Computed values

HSE06 predicts that CoWTeO6 in P21212 has a calculated bandgap of 4.08 eV.
HSE06 predicts that BiAsN in C2/m has a calculated bandgap of 0.32 eV.
HSE06 predicts that Rb₃Sn₂(SO₄)₂Cl₃ in C2/m, no. 12 has a calculated bandgap of 3.90 eV.
GW (G0W0@PBEsol) gives GaAl₃BP₅ in R3m, no. 160 a calculated bandgap of 1.78 eV.
r2SCAN gives ScZrTaO₆ in P4₂nm, no. 102 (under biaxial strain of +2.4% in the (001) plane) a calculated bandgap of 3.74 eV.
HSE06 gives Li₂CeP₂ in P3̄m1, no. 164 a calculated bandgap of 1.47 eV.
vdW-DF2 predicts that a 2D form of MoReS₃Te in Pm, no. 6 (5L) has a calculated bandgap of 0.00 eV.
HSE06+D3(BJ) predicts that ZrSn₂S₄Se₂ in Cm, no. 8 ((010) biaxial strain, ε∥ = +1.5%, ε⊥ = 0) has a calculated bandgap of 1.01 eV.
r2SCAN+rVV10 gives Cu₃NbTe₃S in R3m, no. 160 a calculated bandgap of 1.00 eV.
PBEsol gives rock-salt KI a calculated bandgap of 3.87 eV. In the lab, it shows a band gap of 6.2 eV (rocksalt).
HSE06 predicts that Na₂AgNpSe₄ in P2/m, no. 10 has a calculated bandgap of 0.00 eV.
QSGW predicts that N in Cmcm, no. 63 has a calculated bandgap of 14.95 eV. In the lab, N2 (Pa-3) shows an optical gap of 8.5 eV (film, 6 K, VUV absorption).
evGW0@PBEsol predicts that CSe₂ in Pa3̄, no. 205 (under 0.5 GPa pressure) has a calculated bandgap of 4.23 eV.
HSE12s gives InGaAl2P3As in Cm a calculated bandgap of 2.07 eV.
TM gives HgSbAs in P3m1 a calculated bandgap of 0.00 eV.
r2SCAN+U gives Li₆Pu₂O₇ in P1̄, no. 2 a calculated bandgap of 1.89 eV.